crystal & symmetry & system & functional & result & measured \\
\hline
Nb3SI3Br3Cl & P3m1 & - & r²SCAN+rVV10 & theoretical smallest direct gap including spin–orbit coupling (SOC) 0.82 eV & - \\
PaVO4F & C2/m & - & r²SCAN shifted to the HSE06 gap & refractive index at 589 nm for light polarized at 50° to a 2.24; n at 589 nm along the indicatrix axis 33° from the crystallographic c axis 2.30; refractive index n along [010] at λ = 589 nm 2.37 & - \\
L21 YAu2In & - & - & GGA-PBEsol & volume per atom 20.4 A^3/atom & volume 20.58 Å³/atom (diffraction) \\
CoSbSe & P213 & - & r²SCAN & valence-band separation Ev1 − Ev2 0.24 eV & - \\
Y2V4Si3C3 & C2/c & - & r²SCAN & 4d orbital population per Y atom (occupied states) 2.3; 3d orbital population per V atom (occupied states) 3.9; EF-referenced center of mass of the occupied V 3d partial DOS -2.50 eV; 3p orbital population per Si atom (occupied states) 2.9; 2p orbital population per C atom (occupied states) 3.2; EF-referenced center of mass of the occupied C 2p partial DOS -3.83 eV & - \\
CsLaCdBr6 & P-31c & - & r²SCAN with spin–orbit coupling & VB spin splitting 0.00 meV; k-linear spin-splitting coefficient of the valence band 0.00 eV Å; CB spin splitting 0.00 meV; linear spin-splitting coefficient of the conduction band 0.00 eV Å & - \\
mercury(II) oxide & P3221 & O 1s core level & HSE & binding energy with respect to the top of the valence band 526.98 eV & - \\
argyrodite Ag8GeS6 & - & - & r²SCAN+D3 & a 15.071 Å; unit-cell parameter b 7.398 Å; unit-cell edge length c 10.519 Å & a = 15.147, b = 7.469, c = 10.584 Å (powder X-ray diffraction, on the paper's own axes) \\
Ba2MgPt3Sb4 & P-4m2 & - & r²SCAN+rVV10 & mean atoms-in-molecules (AIM) charge on Ba 1.29 e; mean atoms-in-molecules (AIM) charge on Mg 1.56 e; mean atoms-in-molecules (AIM) charge on Pt -1.11 e; mean atoms-in-molecules (AIM) charge on Sb -0.20 e & - \\
ScV2O6 & Cm & - & r²SCAN+U and HSE06 & static k value 15.5 & - \\
C3H12CuN2O9S & P-1 & - & r²SCAN+rVV10 & 2p orbital population per N atom (occupied states) 4.1; barycentre of the filled part of the N 2p band referenced to the valence band edge Ev -6.25 eV; 1s orbital population per H atom (occupied states) 0.4; barycentre of the filled part of the H 1s band referenced to the valence band edge Ev -7.72 eV; 3d orbital population per Cu atom (occupied states) 9.2; barycentre of the filled part of the Cu 3d band referenced to the valence band edge Ev -2.13 eV & - \\
Lu0.875Bi0.125VO4 & I41/amd & random alloy & HSE & bandgap calculated with spin–orbit coupling (SOC) 4.11 eV & - \\
ordered Sr0.5Ca0.5F2 & R-3m & electrons & r²SCAN with spin–orbit coupling & maximum power factor divided by relaxation time at 300 K 3.1 ×10¹⁰ W/(m K² s); maximum power factor divided by relaxation time at 600 K 8.6 ×10¹⁰ W/(m K² s); maximum power factor divided by relaxation time at 900 K 15 ×10¹⁰ W/(m K² s) & - \\
zircon-type HfSiO4 (110) deposited on zinc-blende BN (110) & - & - & r²SCAN+rVV10 & interface separation energy 1.71 J/m²; d_min (film–substrate) 1.49 Å; interface dipole potential -1.16 eV & - \\
AgZnGaS3 & Cm & Ag on Zn's site & HSE & (-/0) defect level above the top of the valence band 0.29 eV; (-/0) defect level below the bottom of the conduction band 1.64 eV & - \\
CaBi2Cu2O4Se2 & I4/mmm & - & HSE & theoretical energy gap 0.00 eV & - \\